Calculated properties

## antiperovskite SnSr3O (Pm-3m)
PBEsol results
lattice parameter a: 5.100 Å
volumetric mass density: 4.977 g/cc
average distance from each atom to its closest neighbor: 2.761 Å
mean Sn–neighbor distance (12 nearest neighbors): 3.606 Å
measured: a = 5.139 Å (cubic antiperovskite, single crystal, literature diffraction value), density 4.78 g/cm³ (perovskite type)

## cubic gallium phosphide, at 1.5 GPa
PBEsol results
lattice parameter a: 5.407 Å
volumetric mass density: 4.231 g/cc
average distance from each atom to its closest neighbor: 2.341 Å
shortest Ga–X distance (X in the first shell): 2.341 Å
first-shell Ga bond distance (max.): 2.341 Å
ΔV/V0: -1.694 %
measured: GaP (F-43m) at ambient pressure: density 4.13 g/cm³ (theoretical density); GaP (zincblende, F-43m) at ambient pressure: a = 5.45 Å (table headed low temperature)

## L12 Ni3Ge
PBEsol results
lattice parameter a: 3.525 Å
volumetric mass density: 9.429 g/cc
average distance from each atom to its closest neighbor: 2.493 Å
shortest Ge–X distance (X in the first shell): 2.493 Å
first-shell Ge bond distance (max.): 2.493 Å
measured: a = 3.574 Å (polycrystal, powder X-ray diffraction)

## ordered HgS0.5Te0.5 (R3m), under uniaxial strain of -0.75% in the [11-20] direction
LDA results
lattice parameter a: 4.333 Å
lattice parameter c: 21.35 Å
volumetric mass density: 8.097 g/cc
average distance from each atom to its closest neighbor: 2.582 Å
shortest Hg–X distance (X in the first shell): 2.501 Å
first-shell Hg bond distance (max.): 2.775 Å

## fluorite-type nickel disilicide
PBEsol results
lattice parameter a: 5.388 Å
volumetric mass density: 4.878 g/cc
average distance from each atom to its closest neighbor: 2.333 Å
shortest Ni–X distance (X in the first shell): 2.333 Å
first-shell Ni bond distance (max.): 2.333 Å
measured: a = 5.406 Å (cubic Fm-3m, diffraction), density 4.83 g/cm³

## IrSrBaO4 (I4mm), -2% (001) biaxial strain
PBEsol results
lattice parameter a: 3.871 Å
lattice parameter c: 13.11 Å
volumetric mass density: 8.130 g/cc
average distance from each atom to its closest neighbor: 2.158 Å
shortest Ba–X distance (X in the first shell): 2.557 Å
first-shell Ba bond distance (max.): 2.865 Å

## SnGeSi2O8 (P3m1)
PBEsol results
lattice parameter a: 5.563 Å
lattice parameter c: 9.209 Å
volumetric mass density: 2.526 g/cc
average distance from each atom to its closest neighbor: 1.653 Å

## Mo3WTaP5 (P3m1), Se_{P} (site 5 of 5), 6.67% Se doping
LDA results
lattice parameter a: 3.221 Å
lattice parameter c: 16.02 Å
average distance from the dopant site to its 6 nearest neighbors: 2.529 Å
relative change in volume per atom: 0.826 %

## Mo2S3Se (C2/m)
PBE+D3(BJ) results
lattice parameter a: 25.09 Å
cell parameter along the b axis: 3.180 Å
lattice parameter c: 5.502 Å
volumetric mass density: 5.681 g/cc
average distance from each atom to its closest neighbor: 2.417 Å
interaxial angle β in the conventional cell: 102.2 °

## cubic boron arsenide (F-43m), under uniaxial strain of +4.5% in the [111] direction
PBEsol results
lattice parameter a: 4.829 Å
volumetric mass density: 5.065 g/cc
average distance from each atom to its closest neighbor: 2.075 Å
shortest B–X distance (X in the first shell): 2.075 Å
first-shell B bond distance (max.): 2.139 Å
average lateral strain: -0.385 %
measured: unstrained BAs (F-43m): density 5.22 g/cm³; unstrained BAs (cubic, F-43m): a = 4.777 Å (298 K)

## TiZrHf2O8 (Pm)
PBEsol results
lattice parameter a: 5.331 Å
cell parameter along the b axis: 3.399 Å
lattice parameter c: 7.578 Å

## NiSr2B6O12 (R-3)
PBE+U results
lattice parameter a: 6.952 Å
lattice parameter c: 16.57 Å

## MoWC (I-4m2)
PBEsol results
lattice parameter a: 4.270 Å
lattice parameter c: 7.983 Å
volumetric mass density: 13.32 g/cc
average distance from each atom to its closest neighbor: 2.068 Å

## stannite CZTS
PBEsol results
lattice parameter a: 5.374 Å
lattice parameter c: 10.77 Å
volumetric mass density: 4.693 g/cc
average distance from each atom to its closest neighbor: 2.301 Å
measured: a = 5.434, c = 10.856 Å (single crystal, single-crystal diffraction), density 4.567 g/cm³ (kesterite, powder, X-ray density, X-ray diffraction)

## KLaTi2O6 (P4/mmm)
PBEsol results
lattice parameter a: 3.886 Å
lattice parameter c: 7.805 Å

## GaS (gallium(II) sulfide) (P6_3mc)
PBE+D3(BJ) results
lattice parameter a: 3.591 Å
lattice parameter c: 30.82 Å
volumetric mass density: 3.928 g/cc
average distance from each atom to its closest neighbor: 2.341 Å
d_min(Ga–any atom): 2.341 Å
measured: GaS (hexagonal, P63/mmc): density 3.75 g/cm³